Simulation summary

compound, symmetry, case, measured, functional, result
CoPd5Te4, C2, "double counting: fixed, bands: pbesol, kelvin: 600", -, "PBEsol+DMFT at 600 K with a fixed double counting, paramagnetic", DMFT bandgap Eg in the PM phase 0.0 eV; effective mass enhancement from dynamical mean-field theory 1.40; γ_DMFT per f.u. 18.6 mJ/(mol K²); largest PM-state long-lived site magnetic moment along one axis calculated with DMFT 0.60 Bohr magnetons; max. local √⟨m_z²⟩ (DMFT) 1.53 Bohr magnetons
Ta2Mn3Fe, P63/mmc, "double counting: fixed, bands: pbesol, kelvin: 600", -, "PBEsol+DMFT at 600 K with a fixed double counting, paramagnetic", DMFT bandgap Eg in the PM phase 0.0 eV; effective mass enhancement from dynamical mean-field theory 1.66; γ_DMFT per f.u. 40.8 mJ/(mol K²); largest PM-state long-lived site magnetic moment along one axis calculated with DMFT 0.74 Bohr magnetons; max. local √⟨m_z²⟩ (DMFT) 2.17 Bohr magnetons
Fe₅SiB₂, "I4/mcm, tetragonal", "double counting: fixed, bands: r2scan, kelvin: 600", "Fe5SiB2 (I4/mcm): band gap 0 eV (metallic, no gap)", "r²SCAN+DMFT at 600 K with a fixed double counting, paramagnetic", DMFT bandgap Eg in the PM phase 0.0 eV; largest PM-state long-lived site magnetic moment along one axis calculated with DMFT 0.78 Bohr magnetons; max. local √⟨m_z²⟩ (DMFT) 1.88 Bohr magnetons
FeCo6, C2/m, -, -, "PBEsol+DMFT at 600 K with a fixed double counting, paramagnetic", DMFT bandgap Eg in the PM phase 0.0 eV; max. local √⟨m_z²⟩ (DMFT) 2.63 Bohr magnetons; largest PM-state long-lived site magnetic moment along one axis calculated with DMFT 2.30 Bohr magnetons